DFT results

Calculations on C40 vanadium disilicide (+2% isotropic strain within the (112̄0) plane) with MACE-MPA-0 (machine-learned potential) yield a lowest optical phonon at the zone centre (negative if imaginary) of 181.8 cm⁻¹.
Calculations on the strontium lanthanum gold phosphide SrLaAu₂P₂ in P3̄m1 with PET-OMAD-S (machine-learned potential) yield a lowest optical phonon at the zone centre (negative if imaginary) of 62.82 cm⁻¹.
Calculations on TiVW₂ intermetallic in F4̄3m with HSEsol yield a lowest optical phonon at the zone centre (negative if imaginary) of 175.2 cm⁻¹.
Calculations on the scandium aluminum nitride ScAlN₂ in R3̄m (at p = 7.5 GPa) with r2SCAN yield a lowest optical phonon at the zone centre (negative if imaginary) of 239.9 cm⁻¹, a mean lattice thermal conductivity at 300 K of 36.28 W/(m K), a lattice thermal conductivity across the c axis at 300 K of 36.01 W/(m K), a lattice thermal conductivity along the c axis at 300 K of 36.82 W/(m K) and a mean lattice thermal conductivity at 300 K with a single isotope of each element of 36.29 W/(m K).
With PBEsol, we obtain for 1T-palladium diselenide (+2% axial strain along [0001] at fixed cross-section) a lowest optical phonon at the zone centre (negative if imaginary) of 113.8 cm⁻¹.
With HSE06, we obtain for La3CoSn in Pm-3m (+1.6% biaxial strain in the (111) plane) a lowest optical phonon at the zone centre (negative if imaginary) of 65.13 cm⁻¹.
With SevenNet-l3i5 (machine-learned potential), we obtain for the barium palladium tin silicide BaPdSnSi₂ in I4mm a lowest optical phonon at the zone centre (negative if imaginary) of 56.53 cm⁻¹.
With PBEsol, we obtain for Sc₂IrCo intermetallic in P4/mmm a lowest optical phonon at the zone centre (negative if imaginary) of 130.1 cm⁻¹.
Calculations on hafnium silicate (HfSiO₄) in I4₁/amd (+2% (110) biaxial strain, out-of-plane dimension fixed) with SevenNet-l3i5 (machine-learned potential) yield a lowest optical phonon at the zone centre (negative if imaginary) of 124.0 cm⁻¹.
With PET-MAD-S 1.6 (machine-learned potential), we obtain for Mg2PdH4 in I4/mmm a lowest optical phonon at the zone centre (negative if imaginary) of 134.2 cm⁻¹.
Calculations on the cesium sodium phosphide CsNa₂P in Pmmn with PBEsol+D3(BJ) yield a lowest optical phonon at the zone centre (negative if imaginary) of 47.29 cm⁻¹.
Calculations on ZnPb₂Se₂Te in P3̄m1 (using the Pb₂CdSe₂Te cell parameters) with LDA yield a lowest optical phonon at the zone centre (negative if imaginary) of -58.07 cm⁻¹.
Calculations on Mg₆Zr₂NbPb₃ intermetallic in C2/m with r2SCAN yield a lowest optical phonon at the zone centre (negative if imaginary) of 68.91 cm⁻¹.
Calculations on Ga₅P₄Sb in R3m with r2SCAN yield a lowest optical phonon at the zone centre (negative if imaginary) of 44.32 cm⁻¹, a mean lattice thermal conductivity at 300 K of 26.97 W/(m K), a lattice thermal conductivity across the c axis at 300 K of 32.96 W/(m K) and a mean lattice thermal conductivity at 300 K with a single isotope of each element of 28.07 W/(m K).
With r2SCAN+D3(BJ), we obtain for InSbS₄ in P2/m (-1.5% axial strain along [010] at fixed cross-section) a lowest optical phonon at the zone centre (negative if imaginary) of 73.32 cm⁻¹.
With PBEsol, we obtain for germanium disulfide (GeS₂) in I4₁/amd a lowest optical phonon at the zone centre (negative if imaginary) of -191.1 cm⁻¹.
Calculations on LaYMo2N6 in Amm2 (-1.5% biaxial strain in the (010) plane) with r2SCAN yield a lowest optical phonon at the zone centre (negative if imaginary) of 88.33 cm⁻¹.
With PBEsol, we obtain for HgAg₂Cl₂Br₂ in C2 a lowest optical phonon at the zone centre (negative if imaginary) of 20.56 cm⁻¹.
Calculations on Hf₃W₂ intermetallic in R3̄m with PBEsol yield a lowest optical phonon at the zone centre (negative if imaginary) of 93.62 cm⁻¹.
Calculations on barium aluminum niobate (Ba₂AlNbO₆) in Fm3̄m with Hartree-Fock yield a lowest optical phonon at the zone centre (negative if imaginary) of 151.3 cm⁻¹.
With r2SCAN, we obtain for the titanium yttrium sulfide Ti₂YS in R3m (using the Ti₂InS cell parameters) a lowest optical phonon at the zone centre (negative if imaginary) of 80.95 cm⁻¹.
Calculations on CuInSi2O6 in R32 with PBEsol yield a lowest optical phonon at the zone centre (negative if imaginary) of 14.91 cm⁻¹.
With EAM (force field), we obtain for TiTaCu intermetallic in P4/nmm a lowest optical phonon at the zone centre (negative if imaginary) of 87.90 cm⁻¹.
Calculations on Zr₃Te₅Se in R3 (using the Pt₃Te₅Se cell parameters) with rVV10 yield a lowest optical phonon at the zone centre (negative if imaginary) of 40.55 cm⁻¹.
With PBEsol, we obtain for the manganese beryllium zinc oxide MnBeZn₂O₄ in I4̄2m ([110] axis strained uniaxially by -2.4%) a lowest optical phonon at the zone centre (negative if imaginary) of 129.2 cm⁻¹.
Calculations on Ga₄InP₂As₃ in R3m (at p = 2 GPa) with r2SCAN yield a lowest optical phonon at the zone centre (negative if imaginary) of 42.90 cm⁻¹.
Calculations on Ta₂Pd intermetallic in P4/nmm (strained +1.5% in shear between [001] and [100]) with PET-OMAD-S (machine-learned potential) yield a lowest optical phonon at the zone centre (negative if imaginary) of 77.07 cm⁻¹.
Calculations on wurtzite boron phosphide in P6₃mc with PBEsol yield a lowest optical phonon at the zone centre (negative if imaginary) of 209.6 cm⁻¹, a mean lattice thermal conductivity at 300 K of 430.7 W/(m K), a lattice thermal conductivity across the c axis at 300 K of 459.2 W/(m K), a lattice thermal conductivity along the c axis at 300 K of 373.8 W/(m K) and a mean lattice thermal conductivity at 300 K with a single isotope of each element of 470.0 W/(m K). Measurements on BP (F-43m) find a thermal conductivity of 490 W/(m K) and a thermal conductivity of 350 W/(m K) (300 K). Measurements on BP (zincblende, F-43m) find a thermal conductivity of 4.6 W/(cm K).
Calculations on BiNaRbKF₆ in F4̄3m with HSE06 yield a lowest optical phonon at the zone centre (negative if imaginary) of -86.37 cm⁻¹.
With r2SCAN, we obtain for Ga₄P₃As in P3m1 (-0.5% isotropic strain within the (112̄0) plane) a lowest optical phonon at the zone centre (negative if imaginary) of 58.65 cm⁻¹, a mean electronic relative permittivity of 9.545 and a long-wavelength refractive index (mean over directions) of 3.090.
Calculations on tetragonal silicon disulfide in I4̄2d (-1.6% isotropic strain within the (110) plane) with r2SCAN yield a lowest optical phonon at the zone centre (negative if imaginary) of 124.9 cm⁻¹, a mean lattice thermal conductivity at 300 K of 14.75 W/(m K), a lattice thermal conductivity across the c axis at 300 K of 13.42 W/(m K), a lattice thermal conductivity along the c axis at 300 K of 17.42 W/(m K) and a mean lattice thermal conductivity at 300 K with a single isotope of each element of 15.04 W/(m K).
With PET-OMat-S (machine-learned potential), we obtain for Ga₄HgSb₄Te in R3m (+2% axial strain along [112̄0] at fixed cross-section) a lowest optical phonon at the zone centre (negative if imaginary) of 21.17 cm⁻¹.